BN (No. 42), shear strain of +4.5% between the [100] and [010] directions
functional: HISS
calculated Eg^dir: 6.713 eV
lab value: BN (hexagonal (h-BN), P63/mmc): smallest direct gap 6.45 eV (film, doped, 300 K, photocurrent excitation spectroscopy)

InAlO3 (No. 161), (11-20) surface, 7.7 Å slab
functional: GW (G₀W₀@r2SCAN)
calculated Eg^dir: 4.184 eV

Li2SrI4 (No. 12)
functional: evGW0@r2SCAN
calculated Eg^dir: 6.562 eV

Cd2SnGeS6 (No. 146), same cell size and shape as Zn2SnGeS6
functional: MGGAC
calculated Eg^dir: 1.764 eV

Sr2LuPO6 (No. 225), initial structure: R-3
functional: DFT-HSE06
calculated Eg^dir: 6.669 eV
structural energy difference relative to the Fm-3m form: 0.00 meV/atom

PtGeS (No. 29), (100) surface, 11.7 Å slab
functional: DFT-HSE06
calculated Eg^dir: 0.648 eV

LiTaOsSi (F-43m)
functional: DFT-HSE06
calculated Eg^dir: 2.379 eV

TiSi2C3 (No. 156), at a pressure of 10 GPa
functional: evGW0@r2SCAN
calculated Eg^dir: 1.980 eV

MgZn3SeTe2S (No. 6)
functional: DFT (LDA)
calculated Eg^dir: 0.269 eV

Cu2CdSiS2Te2 (No. 5)
functional: BEEF-vdW
calculated Eg^dir: 0.552 eV

B2AsSb (No. 115)
functional: CAM-B3LYP
calculated Eg^dir: 4.275 eV

ZrSe2Br2 (No. 12), (001) in-plane biaxial strain of -3.6%
functional: DFT (LDA)
calculated Eg^dir: 1.197 eV

ordered In0.5Al0.5Sb (No. 160), (0001) in-plane biaxial strain of -1.5%
functional: DFT-PBEsol
calculated Eg^dir: 0.441 eV

NaInO2 (No. 166)
functional: CAM-B3LYP
calculated Eg^dir: 6.676 eV
lab value: band gap 3.9 eV (powder)

Lu2CrO6 (I-42m), +4.5% shear strain between [110] and [001]
functional: DFT-r2SCAN
calculated Eg^dir: 2.622 eV

CF4 phase II, at a pressure of 1 GPa
functional: DFT (LDA)
calculated Eg^dir: 12.13 eV

Ca2Ni2O5 (No. 123), (110) in-plane biaxial strain of +2.4%
functional: HSEsol
remark: doubtful
calculated Eg^dir: 0.794 eV

wurtzite MgSe (P63mc), -0.75% uniaxial strain along [11-20]
functional: TASK
calculated Eg^dir: 5.086 eV
lab value: unstrained MgSe (zincblende, F-43m): band gap 4.0 eV

BaMgO2 (No. 129), at a pressure of 16 GPa
functional: vdW-DF3-opt2
calculated Eg^dir: 2.889 eV

SrLa2Se2F4 (No. 139)
functional: evGW0@PBEsol
calculated Eg^dir: 3.235 eV

In2Al4P3Sb3 (P3m1), -2% biaxial strain in the (11-20) plane
functional: B1WC
calculated Eg^dir: 0.341 eV

Pb7S5Se2 (No. 160)
functional: HISS
calculated Eg^dir: 2.275 eV

AuTlBr4 (No. 12), (010) in-plane biaxial strain of -0.75%
functional: CAM-B3LYP
calculated Eg^dir: 4.297 eV

Sr2CdSb2 (No. 36), same cell size and shape as Ba2CdSb2
functional: mTASK
calculated Eg^dir: 1.544 eV

K2Cd2STeSe (No. 8), (001) in-plane biaxial strain of +0.75%
functional: DFT-PBEsol
calculated Eg^dir: 1.298 eV

Ga2S2Te (I41md)
functional: DFT-HSE06
calculated Eg^dir: 3.204 eV

Ag2InAlTe4 (No. 82)
functional: HSE12+SOC
calculated Eg^dir: 1.513 eV

ordered Sn0.25Si0.75O2 (No. 65), same cell size and shape as GeSi3O8
functional: evGW0@r2SCAN
calculated Eg^dir: 7.792 eV

Ag3AsS4 (No. 31)
functional: DFT (LDA)
calculated Eg^dir: 0.444 eV

GaAl2NP2 (No. 44), at a pressure of 6 GPa
functional: DFT-HSE06
calculated Eg^dir: 1.295 eV

In2Te5 (No. 36)
functional: r2SCAN+rVV10
calculated Eg^dir: 1.161 eV

GeSe2 (No. 43)
functional: DFT-r2SCAN
calculated Eg^dir: 1.980 eV
lab value: GeSe2 (P21/c): band gap 2.5 eV (crystalline)